{"formula": "Mg3NbAu4", "sg": "P4/mmm, No. 123", "xc": "HSE06", "computed VBM–CBM gap [eV]": 0.0}
{"formula": "Cu5Au4Al", "sg": "P-1, No. 2", "xc": "r²SCAN+rVV10", "computed VBM–CBM gap [eV]": 0.0}
{"formula": "La2Pd2Sn", "sg": "P4/mbm, No. 127", "case": "at the lattice parameters of U2Pd2Sn", "xc": "HSE06", "computed VBM–CBM gap [eV]": 0.0}
{"formula": "PdN2O2", "sg": "R-3m, No. 166", "xc": "r²SCAN+rVV10", "computed VBM–CBM gap [eV]": 1.6}
{"formula": "LiZnBiF6", "sg": "P3, No. 143", "xc": "DSH", "computed VBM–CBM gap [eV]": 8.5}
{"formula": "Nb6TeSe", "sg": "Pm-3", "xc": "PBEsol+DMFT", "computed VBM–CBM gap [eV]": 0.0}
{"formula": "GaBiS4", "sg": "Cmmm, No. 65", "xc": "HSE06", "computed VBM–CBM gap [eV]": 0.0}
{"formula": "GdYAgIn", "sg": "F-43m", "xc": "HSE06", "computed VBM–CBM gap [eV]": 0.0}
{"formula": "ZnAs", "sg": "P-1, No. 2", "xc": "HSE06", "computed VBM–CBM gap [eV]": 0.0, "experimental value": "ZnAs (Pbca): band gap = 0.9 eV (diffuse reflectance)"}
{"formula": "La7Mn7TaO24", "sg": "R3", "xc": "HSE06", "computed VBM–CBM gap [eV]": 1.1}
{"formula": "AgInNpS4", "sg": "Imma, No. 74", "xc": "HSE06", "computed VBM–CBM gap [eV]": 2.0}
{"formula": "Ho2MgSe4 spinel", "xc": "HSE06", "remark": "4f levels left out", "computed VBM–CBM gap [eV]": 2.1}